Laboratory data

## LiAsO3 (C2/c, Z = 8, diffraction)
Experimental results
unit cell volume: 472 Å³, or 11.80 Å³ per atom

## CaFe2As2 (tetragonal ThCr2Si2-type, I4/mmm, 10 atoms per cell, single crystal, 300 K)
Experimental results
unit cell volume: 176.7 Å³, or 17.67 Å³ per atom

## BaVO3 (P-3m1, Z = 5, powder, Guinier XRD)
Experimental results
unit cell volume: 318.6 Å³, or 12.74 Å³ per atom

## KCdAu3C6N6 (P312, 17 atoms per cell, 205 K, diffraction)
Experimental results
unit cell volume: 332.1 Å³, or 19.53 Å³ per atom

## AgSbTe2 (P4/mmm, Z = 1, 293 K, diffraction)
Experimental results
unit cell volume: 111.6 Å³, or 27.91 Å³ per atom

## EuCu2Si2 (ThCr2Si2 type, I4/mmm, Z = 2, powder, 300 K, X-ray diffraction)
Experimental results
unit cell volume: 163.1 Å³, or 16.31 Å³ per atom

## LaCuMg (P-62m, Z = 3)
Experimental results
unit cell volume: 216.4 Å³, or 24.04 Å³ per atom

## ZnH2O2 (P212121, 20 atoms per cell, diffraction)
Experimental results
unit cell volume: 213.7 Å³, or 10.69 Å³ per atom

## MnP (Pnma, 8 atoms per cell, diffraction)
Experimental results
unit cell volume: 98.16 Å³, or 12.27 Å³ per atom

## FeS (tetragonal P4/nmm, P4/nmm, Z = 2, single crystal, 300 K, X-ray diffraction)
Experimental results
unit cell volume: 68.13 Å³, or 17.03 Å³ per atom

## ReO3 (P6322, Z = 2, powder X-ray diffraction)
Experimental results
unit cell volume: 91.26 Å³, or 11.41 Å³ per atom

## Na2TiF6 (hexagonal, P-3m1, 27 atoms per cell)
Experimental results
unit cell volume: 376 Å³, or 13.93 Å³ per atom

## BeS (zincblende (B3), F-43m, 8 atoms per cell)
Experimental results
unit cell volume: 114.4 Å³, or 14.30 Å³ per atom

## C9H7Cl2NO3 (P-1, 44 atoms per cell, 296 K, diffraction)
Experimental results
unit cell volume: 501.2 Å³, or 11.39 Å³ per atom

## CsCoPO4 (P21/c, 56 atoms per cell, diffraction)
Experimental results
unit cell volume: 936.8 Å³, or 16.73 Å³ per atom

## Ta (bcc, Im-3m, 2 atoms per cell)
Experimental results
unit cell volume: 35.81 Å³, or 17.90 Å³ per atom

## MoB2 (R-3m, hexagonal axes, Z = 6, powder XRD)
Experimental results
unit cell volume: 164.5 Å³, or 9.14 Å³ per atom

## C13H6S12 (P-1, Z = 2, 150 K, diffraction)
Experimental results
unit cell volume: 952 Å³, or 15.35 Å³ per atom

## H2C2IF3 (I41/a, 128 atoms per cell, 185 K, diffraction)
Experimental results
unit cell volume: 1997 Å³, or 15.61 Å³ per atom

## Be (β, bcc, Im-3m, 2 atoms per cell, 1518 K)
Experimental results
unit cell volume: 16.5 Å³, or 8.25 Å³ per atom

## NbMnSi (Fe2P type, P-62m, 9 atoms per cell, 293 K)
Experimental results
unit cell volume: 126.7 Å³, or 14.07 Å³ per atom

## Cd2SnO4 (Pbam, Z = 2, diffraction)
Experimental results
unit cell volume: 175.1 Å³, or 12.51 Å³ per atom

## CuInSe2 (tetragonal, I-42d, Z = 4)
Experimental results
unit cell volume: 382.1 Å³, or 23.88 Å³ per atom

## ZrNi2 (Fd-3m, Z = 8, polycrystal, powder XRD)
Experimental results
unit cell volume: 328.8 Å³, or 13.70 Å³ per atom